Computed values

Formula; Symmetry; Case; experiment; Functional; Remark; Result
Fe2BiSbO8; Immm; -; -; BLYP; -; magnetic moment 0.0 μB/atom
cadmium diarsenide; I4_122; -; -; r2SCAN+rVV10; -; bulk modulus 48 GPa
KCoPt2O6; P-31m; -; -; r2SCAN+U; -; volume 15 Å³/atom
BaIn2Sb2; P6_3/mmc; -; -; r2SCAN+rVV10; -; "absorption of a small sphere in water (400 to 700 nm) 7.9 μm²/μm³; absorption of a small sphere in water (700 to 1350 nm) 1.0 μm²/μm³"
TiMo3SSe7; Cm; -; -; mBEEF; -; density of states within about 0.4 eV of the Fermi level 0.327 states/eV per atom
Sc3RuPt2(110) surface; P4/mmm; d_slab = 4.6 Å; -; HSE06; -; work function 3.8 eV
Li4SrCu3F12; Im-3; -; -; r2SCAN+U; -; "energy above hull 0.0 meV/atom; density 4.37 g/cm³"
YWN3; C2/c; -; -; r2SCAN; without LO-TO splitting; highest zone-center phonon 1047 cm-1
amorphous Zn51Al35Ga7Mg7 oxide; -; -; -; r2SCAN+rVV10; "a learned potential made the glass; this method failed its lab check; its conductivities tend to be low"; "Allen-Feldman thermal conductivity (100 K) 0.442 W/(m K); Allen-Feldman thermal conductivity (150 K) 0.604 W/(m K); Allen-Feldman thermal conductivity (200 K) 0.718 W/(m K); Allen-Feldman thermal conductivity (250 K) 0.798 W/(m K); Allen-Feldman thermal conductivity (400 K) 0.927 W/(m K); Allen-Feldman thermal conductivity (500 K) 0.967 W/(m K)"
VO2Te; C2/m; -; -; r2SCAN+U+rVV10; -; "field gradient Vzz (V) 2.52 ×10²¹ V/m²; field gradient's asymmetry (V) 0.19; quadrupole coupling size (V) 3.17 MHz; highest NQR line (V) 0.677 MHz; field gradient Vzz (O) 1.85 ×10²¹ V/m²; field gradient's asymmetry (O) 0.44"
Cs2NaAlH6; R-3m; -; -; r2SCAN; -; "hole mass (in the ab plane) 2.0 m_e; hole mass (along c) 1.7 m_e"
Pd8Si2Sb; C2/m; -; -; r2SCAN; -; "unscreened plasma energy of free electrons 5.09 eV; least unscreened plasma energy over polarisations 4.30 eV; plasmonic quality −ε1/ε2 at 633 nm 0.18; sunlight absorbed by an opaque piece 39 %; daylight through a 10 nm film 27 %; width of hyperbolic range 0.00 eV"
NaTlGaBr3; P2_1/m; -; -; r2SCAN+rVV10; -; "energy above hull 81 meV/atom; cohesive energy 2.90 eV/atom; density 4.89 g/cm³; formation energy with spin-orbit coupling -1.040 eV/atom"
Nb4MoGe3; I4/mcm; -; -; r2SCAN; -; "unscreened plasma energy of free electrons 3.18 eV; least unscreened plasma energy over polarisations 2.92 eV; lowest plasmon 20.63 eV; sunlight absorbed by an opaque piece 42 %; daylight through a 10 nm film 19 %; width of hyperbolic range 0.00 eV"
Ba2AgGa3; Fmmm; K incorporated on the Ba sublattice (next to 2 Ag and 10 Ga), substituted fraction x = 1/8; -; BEEF-vdW; doubtful: it includes the strain energy of another functional's geometry; substitution energy 1.3 eV
Si29Te39S32 glass (at.%); -; -; -; r2SCAN+rVV10; "a learned potential made the glass; this method failed its lab check; its conductivities tend to be low"; "Allen-Feldman thermal conductivity at 300 K 0.121 W/(m K); thermal diffusivity at 300 K 0.109 mm²/s"
Sc2Mg3Cu4; P-3m1; -; -; r2SCAN; -; "states at the Fermi level per eV per atom of its element (Sc 3d) 1.25; states at the Fermi level per eV per atom of its element (Cu 3d) 0.10"
Ca2Rh5SiB2; P4/mbm; -; -; r2SCAN; -; "electrons per atom (filled shells, Rh 4d) 8.4; band centre from the Fermi level (filled shells, Rh 4d) -2.97 eV; electrons per atom (filled shells, Si 3p) 2.9; band centre from the Fermi level (filled shells, Si 3p) -4.05 eV; electrons per atom (filled shells, B 2p) 2.5; band centre from the Fermi level (filled shells, B 2p) -4.23 eV"
HfV5C3N3; P3m1; -; -; LDA; doubtful: it includes the strain energy of another functional's geometry; formation energy -0.9 eV/atom
ScZr2Rh4Zn; R-3m; -; -; PET-MAD-S 1.6 (machine-learned potential); -; formation energy -0.9 eV/atom
Mg2HgZnSe4; I-42m; -; -; r2SCAN+rVV10; -; "rms displacement along one axis at 298 K (Mg) 0.127 Å; rms displacement along one axis at 298 K (Hg) 0.160 Å; rms displacement along one axis at 298 K (Zn) 0.127 Å; rms displacement along one axis at 298 K (Se) 0.117 Å"
RaH2Br4; Fdd2; -; -; r2SCAN+rVV10; -; "mean Bader charge (Ra) 1.63 e; mean Bader charge (H) 0.26 e; mean Bader charge (Br) -0.54 e"
Cu2GeTeSe2; Imm2; -; -; r2SCAN; -; "states at the Fermi level per eV per atom of its element (Cu 3d) 0.026; states at the Fermi level per eV per atom of its element (Ge 4s) 0.009; states at the Fermi level per eV per atom of its element (Ge 4p) 0.005; states at the Fermi level per eV per atom of its element (Te 5s) 0.002; states at the Fermi level per eV per atom of its element (Te 5p) 0.021; states at the Fermi level per eV per atom of its element (Se 4p) 0.031"
fluorite-type radium fluoride; -; -; volume 21.65 Å³/atom (diffraction); r2SCAN; -; volume 22 Å³/atom
Ag2BiO4; I4_1/a; -; -; SevenNet-0 (machine-learned potential); -; "shear modulus (Hill average) 36.55 GPa; Young's modulus (Hill average) 97.60 GPa; elastic constant C11 145.4 GPa; elastic constant C12 69.89 GPa; elastic constant C13 67.99 GPa; elastic constant C33 191.4 GPa"
iron sulfarsenide; P2_1/c; Br incorporated on the S sublattice, at the allowed chemical potentials that minimize its formation energy; -; r2SCAN with HSE06 band edges; -; "formation energy with Fermi level at valence band top (charge +1) 1.59 eV; formation energy with Fermi level at valence band top (charge 0) 2.31 eV; formation energy with Fermi level at valence band top (charge -1) 3.56 eV"
WMoSi; Pmmn; -; -; PET-MAD-S 1.6 (machine-learned potential); -; lowest optical phonon at the zone centre (negative if imaginary) 125.4 cm⁻¹
YMnFeGe2; I-4m2; -; -; HSE06; -; calculated band gap 0.0 eV
H3CdSI3; P1; sheet, layer number N = 1; -; HSE06+D3; -; cleavage energy 0.1 J/m2
PdAuIn4; P4/mmm; -; -; r2SCAN; -; formation energy -0.4 eV/atom
Ba3Al2Bi4; C2/c; temperature: 900, bands: hse06, carriers: holes, doping: 19; -; strained cells' stresses (r2SCAN); -; longitudinal modulus, as AMSET was given it 48 GPa
C10H7ClN4O7; P-1; -; -; r2SCAN+rVV10; -; electron effective mass 23.00 m_e